First-principles data

1. Cs2YbMgBi2 (P-4m2): r2SCAN+rVV10 bulk modulus B_0 19 GPa
2. Zr2Ti2PdPt3Si4 (Fmm2): GGA-PBEsol bulk modulus B_0 168 GPa
3. BaNb3S6 (P63/mcm, no. 193): r²SCAN bulk modulus B_0 64 GPa
4. Ba3HfTi2O9 (P-3m1, no. 164): r²SCAN bulk modulus B_0 177 GPa
5. AuInS2 (P63/mmc, no. 194): r²SCAN bulk modulus B_0 69 GPa
6. Sc3IrCu2 (P-3m1, no. 164): r²SCAN bulk modulus B_0 119 GPa
7. Sc3Zr (Pmmn, no. 59): r²SCAN bulk modulus B_0 65 GPa
8. Ti2MoCu (P4/mmm, no. 123): GGA-PBEsol bulk modulus B_0 157 GPa
9. ScIrSn2 (Cmcm, no. 63): r²SCAN bulk modulus B_0 121 GPa
10. RbNaNb2Se4 (R3m, no. 160): r2SCAN+rVV10 bulk modulus B_0 68 GPa
11. Er3AlC (Pm-3m): r²SCAN bulk modulus B_0 90 GPa
12. YNiBC (P4/nmm, no. 129): GGA-PBEsol bulk modulus B_0 173 GPa
13. Ca4Lu2O7 (Cmcm, no. 63): r²SCAN bulk modulus B_0 126 GPa
14. Ag2NiPdO4 (P2/m): r2SCAN+U bulk modulus B_0 147 GPa
15. TiIr4Al5 (P4/mmm, no. 123): r²SCAN bulk modulus B_0 198 GPa
16. Er2CoSi2 (C2/m, no. 12): r²SCAN bulk modulus B_0 107 GPa
17. LaPtAl (C2/m, no. 12): r²SCAN bulk modulus B_0 76 GPa
18. Sn4SbSe7 (Cm, no. 8): r2SCAN+rVV10 bulk modulus B_0 34 GPa
19. YCo2GaC (Cmcm, no. 63): r²SCAN bulk modulus B_0 140 GPa
20. MnGe2 (I4/mcm, no. 140): r²SCAN bulk modulus B_0 88 GPa
21. BaZrNb2O8 (P-3m1, no. 164): r²SCAN bulk modulus B_0 65 GPa
22. SrScAg2 (P4/mmm, no. 123): r²SCAN bulk modulus B_0 51 GPa
23. NbWMo4 (Cmmm): SevenNet-0 (machine-learned potential) bulk modulus B_0 250 GPa
24. europium hexaboride (Pm-3m, no. 221): LAK bulk modulus B_0 155 GPa [experiment: bulk modulus 139 GPa (powder, 295 K, synchrotron X-ray diffraction to 30 GPa in neon)]
25. Sc3S (Cmcm): r²SCAN bulk modulus B_0 74 GPa
26. hafnium carbodiimide (Fddd, no. 70): r2SCAN+rVV10 bulk modulus B_0 169 GPa
27. AgAl6 (R-3m, no. 166): r²SCAN bulk modulus B_0 96 GPa
28. Zr2NiP2 (P63/mmc, no. 194): r²SCAN bulk modulus B_0 168 GPa
29. Sr4PdAg3 (R-3m, no. 166): GGA-PBEsol bulk modulus B_0 37 GPa
30. ordered Sr0.5Ca0.5Ag (Fm-3m, no. 225): HSE bulk modulus B_0 30 GPa
31. Y8CrNi8Bi7 (F-43m, no. 216): r²SCAN bulk modulus B_0 85 GPa
32. YCrFeSi2 (I-4m2, no. 119): r²SCAN bulk modulus B_0 130 GPa